Computed values

In2S3 (space group P61, No. 169) by r2SCAN+rVV10 => phonon entropy at 50 K 25.0 J/(mol K), phonon entropy at 100 K 61.0 J/(mol K), phonon entropy at 200 K 121.5 J/(mol K), phonon entropy at 298 K 165.0 J/(mol K), phonon entropy at 600 K 248.0 J/(mol K), phonon entropy at 1000 K 311.0 J/(mol K); vs experimental value: In2S3 (I41/amd): standard entropy 163.6 J/(mol K) (298.15 K)
CrZnO4 (space group Cmcm, No. 63) by r²SCAN => phonon entropy at 50 K 6.6 J/(mol K), phonon entropy at 100 K 28.8 J/(mol K), phonon entropy at 200 K 76.8 J/(mol K), phonon entropy at 298 K 116.4 J/(mol K), phonon entropy at 600 K 202.8 J/(mol K), phonon entropy at 1000 K 274.2 J/(mol K)
AlBaNaS3 (space group Pnma, No. 62) by r²SCAN => phonon entropy at 50 K 23.4 J/(mol K), phonon entropy at 100 K 67.8 J/(mol K), phonon entropy at 200 K 141.0 J/(mol K), phonon entropy at 298 K 192.6 J/(mol K), phonon entropy at 600 K 291.0 J/(mol K), phonon entropy at 1000 K 366.6 J/(mol K)
Ni3Ta2S8 (space group Pbam, No. 55) by r²SCAN => phonon entropy at 50 K 23 J/(mol K), phonon entropy at 100 K 83 J/(mol K), phonon entropy at 200 K 213 J/(mol K), phonon entropy at 298 K 318 J/(mol K), phonon entropy at 600 K 529 J/(mol K), phonon entropy at 1000 K 690 J/(mol K)
alpha-MnSO4 by r2SCAN+U => phonon entropy at 50 K 7.8 J/(mol K), phonon entropy at 100 K 30.0 J/(mol K), phonon entropy at 200 K 73.2 J/(mol K), phonon entropy at 298 K 108.6 J/(mol K), phonon entropy at 600 K 189.0 J/(mol K), phonon entropy at 1000 K 258.0 J/(mol K); vs experimental value: standard entropy 26.8 cal/(mol K) (298 K, calorimetry)
TaOF3 (space group Cmcm, No. 63) by r2SCAN+rVV10 => phonon entropy at 50 K 10.5 J/(mol K), phonon entropy at 100 K 34.5 J/(mol K), phonon entropy at 200 K 81.0 J/(mol K), phonon entropy at 298 K 118.0 J/(mol K), phonon entropy at 600 K 194.0 J/(mol K), phonon entropy at 1000 K 255.0 J/(mol K)
Ni4Co3 (space group I4/mmm, No. 139) by r²SCAN => phonon entropy at 50 K 7.0 J/(mol K), phonon entropy at 100 K 44.1 J/(mol K), phonon entropy at 200 K 127.4 J/(mol K), phonon entropy at 298 K 188.3 J/(mol K), phonon entropy at 600 K 304.5 J/(mol K), phonon entropy at 1000 K 392.7 J/(mol K)
Cs2CeBr4Cl2 (space group C2/m) by r2SCAN+rVV10 => phonon entropy at 50 K 110.7 J/(mol K), phonon entropy at 100 K 225.0 J/(mol K), phonon entropy at 200 K 364.5 J/(mol K), phonon entropy at 298 K 450.9 J/(mol K), phonon entropy at 600 K 605.7 J/(mol K), phonon entropy at 1000 K 720.0 J/(mol K)
tsumoite (BiTe) by r2SCAN+rVV10 => phonon entropy at 50 K 23.6 J/(mol K), phonon entropy at 100 K 50.6 J/(mol K), phonon entropy at 200 K 83.0 J/(mol K), phonon entropy at 298 K 102.6 J/(mol K), phonon entropy at 600 K 137.2 J/(mol K), phonon entropy at 1000 K 162.6 J/(mol K); vs experimental value: standard entropy 106.7 J/(mol K) (powder, 298 K, EMF of concentration cells)
CuV2F12 (space group P-1) by r2SCAN+rVV10 => phonon entropy at 50 K 34 J/(mol K), phonon entropy at 100 K 105 J/(mol K), phonon entropy at 200 K 240 J/(mol K), phonon entropy at 298 K 350 J/(mol K), phonon entropy at 600 K 578 J/(mol K), phonon entropy at 1000 K 760 J/(mol K)
NASICON-type CaHf4P6O24 by r²SCAN => phonon entropy at 50 K 56 J/(mol K), phonon entropy at 100 K 178 J/(mol K), phonon entropy at 200 K 420 J/(mol K), phonon entropy at 298 K 626 J/(mol K), phonon entropy at 600 K 1096 J/(mol K), phonon entropy at 1000 K 1498 J/(mol K)
Ga2S3 (space group Cmc21, No. 36) by r2SCAN+rVV10 => phonon entropy at 50 K 14.0 J/(mol K), phonon entropy at 100 K 43.5 J/(mol K), phonon entropy at 200 K 100.0 J/(mol K), phonon entropy at 298 K 142.0 J/(mol K), phonon entropy at 600 K 224.0 J/(mol K), phonon entropy at 1000 K 287.0 J/(mol K); vs experimental value: Ga2S3 (Cc): standard entropy 139.8 J/(mol K) (298 K)
Bi2CaO4 (space group C2/m, No. 12) by r2SCAN+rVV10 => phonon entropy at 50 K 25.2 J/(mol K), phonon entropy at 100 K 60.9 J/(mol K), phonon entropy at 200 K 128.8 J/(mol K), phonon entropy at 298 K 183.4 J/(mol K), phonon entropy at 600 K 294.7 J/(mol K), phonon entropy at 1000 K 381.5 J/(mol K); vs experimental value: Bi2CaO4 (C2/c): standard entropy 188.5 J/(mol K) (298.15 K, low-temperature heat capacity)
FeB4O7 (space group P21/m, No. 11) by r2SCAN+U => phonon entropy at 50 K 2 J/(mol K), phonon entropy at 100 K 16 J/(mol K), phonon entropy at 200 K 59 J/(mol K), phonon entropy at 298 K 108 J/(mol K), phonon entropy at 600 K 246 J/(mol K), phonon entropy at 1000 K 379 J/(mol K)
AlCr4Se8 (space group F-43m) by r²SCAN => phonon entropy at 50 K 48 J/(mol K), phonon entropy at 100 K 147 J/(mol K), phonon entropy at 200 K 316 J/(mol K), phonon entropy at 298 K 432 J/(mol K), phonon entropy at 600 K 650 J/(mol K), phonon entropy at 1000 K 814 J/(mol K)
MnCo2Se4 (space group C2/m, No. 12) by r²SCAN => phonon entropy at 50 K 19.6 J/(mol K), phonon entropy at 100 K 72.1 J/(mol K), phonon entropy at 200 K 163.8 J/(mol K), phonon entropy at 298 K 227.5 J/(mol K), phonon entropy at 600 K 345.8 J/(mol K), phonon entropy at 1000 K 434.0 J/(mol K)
CuAu-I ordered InGaAs2 (space group P-4m2) by r2SCAN+rVV10 => phonon entropy at 50 K 19.2 J/(mol K), phonon entropy at 100 K 52.0 J/(mol K), phonon entropy at 200 K 105.2 J/(mol K), phonon entropy at 298 K 141.6 J/(mol K), phonon entropy at 600 K 209.2 J/(mol K), phonon entropy at 1000 K 259.6 J/(mol K)
Bi2SbSe3 (space group P-3m1) by r2SCAN+rVV10 => phonon entropy at 50 K 53.4 J/(mol K), phonon entropy at 100 K 124.8 J/(mol K), phonon entropy at 200 K 217.8 J/(mol K), phonon entropy at 298 K 275.4 J/(mol K), phonon entropy at 600 K 378.6 J/(mol K), phonon entropy at 1000 K 454.8 J/(mol K)
Ba2TaWO6 (space group Fm-3m) by r2SCAN+U => phonon entropy at 50 K 19 J/(mol K), phonon entropy at 100 K 68 J/(mol K), phonon entropy at 200 K 163 J/(mol K), phonon entropy at 298 K 238 J/(mol K), phonon entropy at 600 K 393 J/(mol K), phonon entropy at 1000 K 516 J/(mol K)
AlNaK2As2 (space group Ibam, No. 72) by r2SCAN+rVV10 => phonon entropy at 50 K 24.6 J/(mol K), phonon entropy at 100 K 77.4 J/(mol K), phonon entropy at 200 K 159.6 J/(mol K), phonon entropy at 298 K 214.2 J/(mol K), phonon entropy at 600 K 316.2 J/(mol K), phonon entropy at 1000 K 391.8 J/(mol K)
olivine-type ZnTm2S4 by r²SCAN => phonon entropy at 50 K 28.0 J/(mol K), phonon entropy at 100 K 77.7 J/(mol K), phonon entropy at 200 K 164.5 J/(mol K), phonon entropy at 298 K 226.1 J/(mol K), phonon entropy at 600 K 343.0 J/(mol K), phonon entropy at 1000 K 430.5 J/(mol K)
BeGeN2 (space group Pna21, No. 33) by r²SCAN => phonon entropy at 50 K 0.8 J/(mol K), phonon entropy at 100 K 5.6 J/(mol K), phonon entropy at 200 K 22.0 J/(mol K), phonon entropy at 298 K 40.8 J/(mol K), phonon entropy at 600 K 92.0 J/(mol K), phonon entropy at 1000 K 138.0 J/(mol K)
C7H7MnN7O (space group Cc, No. 9) by r2SCAN+rVV10 => phonon entropy at 50 K 34 J/(mol K), phonon entropy at 100 K 99 J/(mol K), phonon entropy at 200 K 212 J/(mol K), phonon entropy at 298 K 304 J/(mol K), phonon entropy at 600 K 529 J/(mol K), phonon entropy at 1000 K 748 J/(mol K)
CuSeO3 (space group P21/c, No. 14) by r2SCAN+rVV10 => phonon entropy at 50 K 8.5 J/(mol K), phonon entropy at 100 K 29.0 J/(mol K), phonon entropy at 200 K 70.5 J/(mol K), phonon entropy at 298 K 105.0 J/(mol K), phonon entropy at 600 K 179.5 J/(mol K), phonon entropy at 1000 K 240.0 J/(mol K); vs experimental value: CuSeO3 (orthorhombic, Pbca): standard entropy 103.5 J/(mol K) (298 K)
Mg3Rb4H10 (space group Cmce, No. 64) by r²SCAN => phonon entropy at 50 K 53 J/(mol K), phonon entropy at 100 K 126 J/(mol K), phonon entropy at 200 K 238 J/(mol K), phonon entropy at 298 K 326 J/(mol K), phonon entropy at 600 K 539 J/(mol K), phonon entropy at 1000 K 731 J/(mol K)
Pd3Rb2S4 (space group Fmmm, No. 69) by r²SCAN => phonon entropy at 50 K 56.7 J/(mol K), phonon entropy at 100 K 131.4 J/(mol K), phonon entropy at 200 K 246.6 J/(mol K), phonon entropy at 298 K 326.7 J/(mol K), phonon entropy at 600 K 477.9 J/(mol K), phonon entropy at 1000 K 590.4 J/(mol K)
AgZn3(CO3)4 (space group C2) by r²SCAN => phonon entropy at 50 K 24 J/(mol K), phonon entropy at 100 K 98 J/(mol K), phonon entropy at 200 K 244 J/(mol K), phonon entropy at 298 K 358 J/(mol K), phonon entropy at 600 K 616 J/(mol K), phonon entropy at 1000 K 842 J/(mol K)
ZrCrAgS4 (space group Imma, No. 74) by r²SCAN => phonon entropy at 50 K 25.2 J/(mol K), phonon entropy at 100 K 70.0 J/(mol K), phonon entropy at 200 K 151.2 J/(mol K), phonon entropy at 298 K 211.4 J/(mol K), phonon entropy at 600 K 326.9 J/(mol K), phonon entropy at 1000 K 415.1 J/(mol K)
CrGeVO6 (space group P42nm, No. 102) by r2SCAN+U => phonon entropy at 50 K 3.6 J/(mol K), phonon entropy at 100 K 20.7 J/(mol K), phonon entropy at 200 K 74.7 J/(mol K), phonon entropy at 298 K 130.5 J/(mol K), phonon entropy at 600 K 259.2 J/(mol K), phonon entropy at 1000 K 367.2 J/(mol K)
CaCrF4 (space group I4/mcm) by r2SCAN+U => phonon entropy at 50 K 7.8 J/(mol K), phonon entropy at 100 K 34.8 J/(mol K), phonon entropy at 200 K 94.8 J/(mol K), phonon entropy at 298 K 142.8 J/(mol K), phonon entropy at 600 K 238.8 J/(mol K), phonon entropy at 1000 K 313.2 J/(mol K)
Ir3Ba2O8 (space group C2/m, No. 12) by r²SCAN => phonon entropy at 50 K 31 J/(mol K), phonon entropy at 100 K 88 J/(mol K), phonon entropy at 200 K 196 J/(mol K), phonon entropy at 298 K 287 J/(mol K), phonon entropy at 600 K 485 J/(mol K), phonon entropy at 1000 K 644 J/(mol K)
NbSe3 (space group P21/m) by r2SCAN+rVV10 => phonon entropy at 50 K 12.0 J/(mol K), phonon entropy at 100 K 42.8 J/(mol K), phonon entropy at 200 K 95.6 J/(mol K), phonon entropy at 298 K 132.0 J/(mol K), phonon entropy at 600 K 199.2 J/(mol K), phonon entropy at 1000 K 249.6 J/(mol K)